Simulation summary

1. Th2Ag (I4/mcm), (1 1 0) face, terminated by a half-occupied layer of Ag, with Th beneath: r2SCAN workfunction 3.42 eV
2. Sr4PbO5 (I4): r2SCAN energy above the hull (EAH) 13 meV per atom, E_coh 5.04 eV atom⁻¹, crystallographic density D_x 6.11 g/cm3, ΔH_f (incl. SOC) -2.594 eV atom⁻¹
3. H (P63/mmc), at 2 GPa: HSE06+BSE binding energy E_b of the lowest-energy direct exciton 2.100 eV, spectral position of the lowest-energy bright exciton 7.219 eV, BSE refractive index at 589 nm 1.525; vs lab value: H2 (solid, P63/mmc) at ambient pressure: refractive index = 1.13 (at 514 nm, 4.4 K, parahydrogen)
4. Cu3N (Pm-3m), (110) biaxial strain, ε = +0.8%: r2SCAN cell volume per atom 13.7 A^3/atom; vs lab value: unstrained Cu3N (Pm-3m): volume = 13.87 Å³/atom (diffraction)
5. Bi2O2(SeO4) (Ccce), substitutional carbon on the oxygen site, 16i site at (0.16, 0.18, 0.41), in equilibrium with the host's decomposition products: r2SCAN with HSE06 band edges (remark: further charges may be stable) formation energy with the Fermi level at midgap 6.84 eV
6. SrPt3Ge2 (P63/mmc): r2SCAN magnitude of the Ge quadrupole coupling constant 37.1 MHz, highest ν_NQR(Ge) 6.19 MHz
7. SrCaZnSbP (Cmc21): r2SCAN with spin–orbit coupling (remark: The undoped crystal's own electrons and holes change the coefficient by 10 μV/K or more up to 10¹⁸ per cm³ at 600 K and up to 10¹⁹ at 900 K, and the second set's often at heavier doping and lower temperature too. Those values hang on the gap, and on giving electrons and holes the same relaxation time. r2SCAN usually makes a gap too narrow. HSE06 gives these bands a gap of 0.61 eV) undoped thermopower at 300 K with ∇T along c -154 μV K⁻¹, undoped thermopower at 600 K with ∇T along c -132 μV K⁻¹, undoped thermopower at 900 K with ∇T along c -128 μV K⁻¹
8. ScNbNi2Sn2 (R3m): r2SCAN with spin–orbit coupling (remark: The undoped crystal's own electrons and holes change the coefficient by 10 μV/K or more up to 10¹⁹ per cm³ at 600 K and up to 10²⁰ at 900 K, and the second set's often at heavier doping and lower temperature too. Those values, of which some even have their sign reversed, hang on the gap, and on giving electrons and holes the same relaxation time. HSE06 gives these bands a gap of 0.60 eV) a-axis electrical conductivity per relaxation time σ/τ of the undoped material at 300 K 0.00032 ×10¹⁸ per Ω m s, a-axis electrical conductivity per relaxation time σ/τ of the undoped material at 600 K 0.13 ×10¹⁸ per Ω m s, a-axis electrical conductivity per relaxation time σ/τ of the undoped material at 900 K 1.1 ×10¹⁸ per Ω m s, undoped conductivity σ along lattice vector c divided by scattering time τ at 300 K 0.00019 ×10¹⁸ per Ω m s, undoped conductivity σ along lattice vector c divided by scattering time τ at 600 K 0.072 ×10¹⁸ per Ω m s, undoped conductivity σ along lattice vector c divided by scattering time τ at 900 K 0.64 ×10¹⁸ per Ω m s